First-principles data

r²SCAN run on Ir₂Rb₃H₉ (P6₃/mmc, #194) finished: ΔE_f = -0.39 eV per atom
HSEsol run on PtI₂ (Cmce, #64) finished: ΔE_f = -0.24 eV per atom; vs experimental value: PtI2 (phase not stated): formation enthalpy -16.7 kJ/mol (298 K)
SCAN run on AlB2-type ZrB₂ finished: ΔE_f = -1.05 eV per atom; vs experimental value: formation enthalpy -322.6 kJ/mol (C32, 298 K)
rMS-RPBEl run on Co₃Ta₂Si (P6₃/mmc, #194) finished: ΔE_f = -0.49 eV per atom
HSE run on Ti₅S₄ (I4/m, #87) finished: ΔE_f = -1.39 eV per atom
GGA-PBEsol run on kotulskite (PdTe) (P63/mmc) finished: ΔE_f = -0.38 eV per atom; vs experimental value: formation enthalpy -9 kcal/mol (298 K)
r²SCAN run on MgLiAs (I4̄m2, #119) finished: ΔE_f = -0.87 eV per atom
r²SCAN+U run on NpFeCd₂O₆ (P1̄, #2) finished: ΔE_f = -2.00 eV per atom
r²SCAN+rVV10 run on PuTh₂Se₃ (P3̄m1, #164) finished: ΔE_f = -1.80 eV per atom
r²SCAN run on protoenstatite (MgSiO₃) finished: ΔE_f = -3.06 eV per atom; vs experimental value: formation enthalpy -1544 kJ/mol (Pbcn, 298 K)
r²SCAN run on Co₈Mo (I4/mmm, #139) finished: ΔE_f = 0.14 eV per atom
GGA-PBEsol run on MgCaTe₂ (R3̄m, #166) finished: ΔE_f = -1.23 eV per atom
r²SCAN run on ZnPt₃Y₂ (Fmmm, #69) finished: ΔE_f = -1.04 eV per atom
HSE run on Ga₃Cu₃SiSe₈ (P4̄, #81) finished: ΔE_f = -0.61 eV per atom
GGA-PBEsol run on Ba₃Ge₂Si₂ (Immm, #71) finished: ΔE_f = -0.54 eV per atom
r²SCAN run on CuPt₂Fe (Pmmm, #47) finished: ΔE_f = -0.31 eV per atom
r²SCAN+rVV10 run on Ga2Po5 (I4/m) finished: ΔE_f = -0.17 eV per atom
r²SCAN+rVV10 run on In₃SbTe₂ (I4/mmm, #139) finished: ΔE_f = -0.31 eV per atom
HSE run on SnLi₈GeO₈ (Amm2, #38) finished: ΔE_f = -2.01 eV per atom
PET-OMat-S (machine-learned potential) run on GaInCu₂SeS₃ (Cm, #8) finished: ΔE_f = -0.51 eV per atom
HSE run on ZnCa₃RbPAs₂ (Pmm2, #25) finished: ΔE_f = -0.83 eV per atom
SCAN run on Tl6SI4 (P4/mnc) finished: ΔE_f = -0.61 eV per atom; vs experimental value: formation enthalpy -595 kJ/mol (at 298 K, by electromotive force measurements)
r²SCAN run on SnAg₃Ca₂ (Fmmm, #69) finished: ΔE_f = -0.36 eV per atom
r²SCAN run on V₂AlBaO₈ (P3̄m1, #164) finished: ΔE_f = -2.74 eV per atom
r²SCAN+rVV10 run on AgPrBaSe₂S (Cmcm, #63) finished: ΔE_f = -1.86 eV per atom
r²SCAN run on Ti3CuN (Pm-3m) finished: ΔE_f = -0.89 eV per atom
SevenNet-l3i5 (machine-learned potential) run on RhCuF6 (C2/m), C2/m order with 33% unlike pairs (remark: doubtful: it includes the strain energy of another functional's geometry) finished: ΔE_f = -1.45 eV per atom
r²SCAN run on Ga₂BaO₃S (Imm2, #44) finished: ΔE_f = -2.19 eV per atom
GGA-PBEsol run on CuKCs₄O₂S (P4/mmm, #123) finished: ΔE_f = -1.05 eV per atom
r²SCAN run on Ba2La2MgTi3O12 (P-3) finished: ΔE_f = -3.48 eV per atom
r²SCAN+rVV10 run on Rb₃As₂Br₆Cl₃ (P3̄m1, #164) finished: ΔE_f = -1.30 eV per atom
r²SCAN run on MoW₂N₆ (R32, #155) finished: ΔE_f = -0.38 eV per atom